## CsCl-type CoFe
DFT (PBEsol) results
magnetic moment: 2.25 μ_B/atom
experiment: saturation moment per atom = 2.42 μB (magnetization)